Compound, Space group, System, Functional, Remark, Result, expt.
TeSe3O, P1, -, r²SCAN and r²SCAN+rVV10, signs depend on the cell's orientation, electro-optic tensor element r52 -2.23 pm/V; electro-optic tensor element r23 -2.19 pm/V; electro-optic tensor element r51 1.72 pm/V; electro-optic tensor element r13 -1.42 pm/V; electro-optic tensor element r21 1.33 pm/V; electro-optic tensor element r33 1.11 pm/V, -
dipotassium tetrabromozincate, P21, -, r²SCAN+rVV10 and r²SCAN, -, elastic stiffness constant C11 23.4 GPa; elastic stiffness constant C12 8.2 GPa; elastic stiffness constant C13 11.5 GPa; elastic stiffness constant C22 23.7 GPa; elastic stiffness constant C23 8.8 GPa; elastic stiffness constant C33 25.5 GPa, -
Ca3Ni2Ga9, Immm, -, r2SCAN, -, mean net atomic charge of Ca from Bader analysis 1.34 e; mean net atomic charge of Ni from Bader analysis -0.45 e; mean net atomic charge of Ga from Bader analysis -0.35 e, -
CsY(SeO3)Cl2, P21/c, -, HSE06, -, theoretical Eg^dir 6.00 eV; theoretical Eg (with SOC) 5.95 eV, -
RbK2AlP2, Ibam, -, r²SCAN+rVV10 shifted to the HSE06 gap, -, theoretical energy difference ΔE (absorption onset minus band gap) 0.51 eV; threshold energy for direct absorption of 10 per micrometer 2.35 eV; direct absorption coefficient at 589 nm 5.0 per μm; photovoltaic efficiency limit of a 0.5 μm film from direct optical transitions 17.0 %, -
Cs2KRhH6, Fm-3m, -, r2SCAN, -, energy above the ground-state hull 6 meV per atom; cohesion energy 2.56 eV per atom; ρ 3.97 g/cc, -
HgZnS2, R3m, (11-20) surface, r²SCAN+rVV10, -, surface energy 0.4 J/m^2, -
Ba2BiTaO6, Pmm2, uniaxial strain ε = -2% along [010], PBEsol, doubtful, directionally averaged hole effective mass (harmonic mean) 1.086 m0, -
CoTcO5, C2/c, -, r²SCAN+U, -, energy above the ground-state hull 92 meV per atom; ρ 3.76 g/cc, -
Li2FeW2O8, P-1, -, r²SCAN+U, -, energy above the ground-state hull 0.0 meV per atom; ρ 6.79 g/cc, -
MnAlGe, Pmmn, spins up-up-down-down, HISS, -, theoretical bandgap 0.0 eV, "MnAlGe (P4/nmm): band gap = 0 eV (metallic, no gap)"
MgPdF6, P-31c, electrons, HSE06 with spin–orbit coupling, -, thermoelectric power at 900 K and a carrier density of 1e+18 cm⁻³ -866 uV/K; thermoelectric power at 900 K and a carrier density of 1e+19 cm⁻³ -668 uV/K; thermoelectric power at 900 K and a carrier density of 1e+20 cm⁻³ -469 uV/K; thermoelectric power at 900 K and a carrier density of 1e+21 cm⁻³ -272 uV/K, -
CuPt-ordered InGaP2, -, "vacancy on the phosphorus sublattice (VP), 3a (0, 0, 0.62)", r²SCAN with HSE06 band edges, -, zero-phonon line (ZPL) for hole capture at q = 0 0.87 eV; reorganisation energy λ for hole capture by a centre of charge 0 0.22 eV; mean phonon energy Eph for capture of a hole by the 0 charge state 23 meV; lower-bound Huang-Rhys factor for capture of a hole by the defect with charge 0 9.7; classical NMP hole-capture barrier (initial charge state 0) 0.48 eV; PL peak position for radiative hole capture by the 0 charge state 0.65 eV, -
RaPb3F8, I4/mmm, -, r²SCAN shifted to the HSE06 gap, -, threshold energy for direct absorption of 1 per micrometer 5.97 eV; theoretical energy difference ΔE (absorption onset minus band gap) 0.26 eV; threshold energy for direct absorption of 10 per micrometer 6.18 eV; direct absorption coefficient at 589 nm 0.00 per μm; photovoltaic efficiency limit of a 0.5 μm film from direct optical transitions 0.0 %, -
Ti3Mo2Au, P4/mmm, -, r2SCAN, -, first-neighbor distance r(Ti–Mo) 2.67 Å; first-neighbor distance r(Ti–Au) 2.84 Å, -
anti-Th3P4-type Tb4Bi3, -, "(110) surface, terminated by half a plane of Tb over Bi", r²SCAN+rVV10, 4f moments left out, μ_loc (topmost Tb atoms) 0.33 μB, -
Al5P3Sb2, Imm2, -, PBEsol, -, "frequency of the lowest Γ-point optical mode (negative values denote imaginary frequencies) 53.32 cm^-1; lattice thermal conductivity at room temperature, averaged over x, y and z 20.21 W/(m·K); mean phonon thermal conductivity κph at room temperature, excluding phonon-isotope scattering 20.42 W/(m·K)", -
Cs3(B12H12)Cl, R-3m, at 300 K, r2SCAN, -, median free path ℓ of the phonons that carry heat 13 nm; v_median of heat-carrying phonons 1.6 km/s; τ_median of heat-conducting phonons 8.8 ps, -
Ba3Al(BO3)3, R-3, -, r2SCAN, -, centroid of the Ba-projected phonon DOS 110 cm^-1; centroid of the Al-projected phonon DOS 384 cm^-1; centroid of the B-projected phonon DOS 889 cm^-1; centroid of the O-projected phonon DOS 476 cm^-1, -
Ir2MoGa, P4/mmm, -, r2SCAN, -, magnitude of e²qQ/h at the Ga site 10.3 MHz; frequency of the uppermost Ga NQR line 5.15 MHz, -
CaNb2O4(010) with a Zr2InN(0001) overlayer, -, -, r²SCAN+rVV10, this method failed a lab check: work of separation, W_sep 1.10 J/m^2, -
KMoO2F, P3121, -, r²SCAN+rVV10, -, bulk modulus K 142 GPa, -
glassy In2O3, -, "europium on the indium site (EuIn), averaged over sites", HSE06, this method missed its lab check; a learned potential made the glass; only 3 of 6 sites gave a value, vertical (Franck–Condon) +1 → 0 transition level above the VBM 2.05 eV; E_CBM − ε_vert(+1→0) 0.08 eV, -
monoclinic hafnium(IV) oxide, -, nitrogen on the oxygen site next to barium on the hafnium site (NO–BaHf), HSE06, -, pair binding energy for Fermi energy at mid-gap (isolated defects minus complex) -0.27 eV; pair binding energy for Fermi energy at the conduction band edge (isolated defects minus complex) -0.87 eV, -
ScZrV2O6, P1, -, r²SCAN+U, -, "rms displacement u_rms of V along [100] at T = 298 K 0.062 Å; r.m.s. amplitude of vibration of vanadium parallel to the b axis at 298 K 0.061 Å; root mean square atomic displacement (V, ∥ c, 298 K) 0.062 Å; rms displacement u_rms of O along [100] at T = 298 K 0.071 Å; r.m.s. amplitude of vibration of oxygen parallel to the b axis at 298 K 0.071 Å; root mean square atomic displacement (O, ∥ c, 298 K) 0.073 Å", -
chromium aluminium carbide MAX phase, P63/mmc, -, vdW-DF2, -, heat of formation -0.1 eV per atom, -
C8H16N6NiO4, P21/c, -, r²SCAN+rVV10, -, heat of formation -0.3 eV per atom, -
La2SiP4, P21/m, -, r2SCAN, -, bulk modulus K 61 GPa, -
zirconium(IV) selenide, R-3m, -, r²SCAN+rVV10, -, average second-order on-site IFC of Zr atoms 147 N/m; average second-order on-site IFC of Se atoms 112 N/m, -
CaAgBi, P63/mmc, -, r²SCAN+rVV10, has imaginary modes; without LO-TO splitting, highest phonon wavenumber at q = 0 (without LO–TO splitting) 207 cm^-1, -
KRbLaYTe4, P2/m, -, SOGGA, -, frequency of the lowest Γ-point optical mode (negative values denote imaginary frequencies) 44.20 cm^-1, -
GeNbTe, P4/nmm, -, r²SCAN+rVV10, -, heat of formation -0.4 eV per atom, -